CoGa2Al6 [Immm] / DFT (r2SCAN) (remark: metallic, and in good metals electrons carry most of the heat) / bulk/shear modulus ratio 1.84 / longitudinal sound velocity 6.27 km s⁻¹ / transverse wave speed c$_{T}$ 3.52 km s⁻¹ / average speed of sound 3.92 km s⁻¹ / T$_{Debye}$ 454 K / minimum phonon thermal conductivity 1.1 W/(m·K)
Sr2CuO3 [Immm], +2.4% biaxial strain in the (001) plane, other dimensions held / SevenNet-0 (machine-learned potential) / strain energy 10.27 meV per atom / mean in-plane stress σ$_{∥}$ (positive = tensile) 4.343 GPa
HfSrO$_{3}$ [No. 62] / GW (G0W0@r2SCAN) / calculated minimum direct band gap 6.58 eV / Z$_{VBM}$ 0.77 / Z factor at the conduction band edge 0.83 / calculated band gap with SOC 6.47 eV / calculated minimum direct band gap with spin-orbit coupling 6.47 eV; vs experimental value: HfSrO3 (Pnma): band gap = 6.1 eV (film, spectroscopic ellipsometry)
kyanite-type Al$_{2}$GeO$_{5}$ [No. 2] / DFT (r2SCAN) / atomic volume 9.7 Å^3/atom
NiAs-type BaO(10$\bar{1}$0) slab [No. 194], slab thickness = 9.7 Å / HISS (remark: doubtful: it includes the strain energy of another functional's geometry) / specific surface energy 0.68 J/m^2
PbMnPtO6 [P-31c] / DFT (r2SCAN) / separation of the two highest valence bands in the VBM spin channel 0.00 eV
ReHg$_{2}$O$_{5}$ [No. 2] / r2SCAN+rVV10 / elastic modulus c$_{45}$ 3.9 GPa / elastic modulus c$_{46}$ -1.7 GPa / elastic modulus c$_{56}$ -1.7 GPa
Pt(111) deposited on SnO(001) / r2SCAN+rVV10 with HSE06 band edges / Schottky barrier Φ$_{n}$ -0.01 eV
Al$_{2}$Fe$_{3}$Si$_{4}$ [No. 63] / DFT (r2SCAN) / rms vibrational amplitude of Fe in the a direction at 298 K 0.058 Å / RMS atomic displacement (Fe, b axis, 298 K) 0.054 Å / r.m.s. amplitude of thermal vibration of Fe along the c-axis at T = 298 K 0.052 Å / rms vibrational amplitude of Al in the a direction at 298 K 0.070 Å / RMS atomic displacement (Al, b axis, 298 K) 0.067 Å / r.m.s. amplitude of thermal vibration of Al along the c-axis at T = 298 K 0.069 Å
PtFr$_{2}$H$_{2}$ [No. 139] / r2SCAN+rVV10 / electron mass m* in the basal (ab) plane 0.30 m0 / c-axis electron effective mass 0.55 m0
BaGe$_{2}$ [No. 62] / r2SCAN shifted to the HSE06 gap / calculated energy difference ΔE (absorption onset minus band gap) 0.17 eV / energy at which direct absorption first reaches 10 per micrometre 1.50 eV / optical absorption coefficient for vertical transitions at a wavelength of 589 nm 26 per μm / photovoltaic efficiency limit of a 0.5 μm film from direct optical transitions 27.0 %
Al$_{2}$TlIn$_{2}$Sb$_{5}$ [No. 44] / DFT (r2SCAN) / ΔH$_{f}$ -0.17 eV per atom
Ga$_{4}$AuCu$_{3}$Sc$_{4}$ [No. 6] / DFT (r2SCAN) / ΔH$_{f}$ -0.62 eV per atom
AgCu2AsTe4 [I-42m], -0.8% biaxial strain in the (001) plane / hybrid DFT (HSE06) / strain energy 0.651 meV per atom / mean in-plane stress σ$_{∥}$ (positive = tensile) -0.463 GPa
NbLuO$_{3}$ [No. 62] / r2SCAN with independent particles and HSE06's gap / spread in the absorption edge across light polarizations 0.05 eV / IPA optical dielectric constant 8.74 / maximum theoretical power conversion efficiency (PCE) of a solar absorber layer 500 nm thick 27.4 % / α(589 nm) 27.17 per μm
AgPt$_{6}$V [No. 123] / DFT (r2SCAN) / log-log slope of magnetic moment versus volume 3.70 / bulk modulus (K) 237 GPa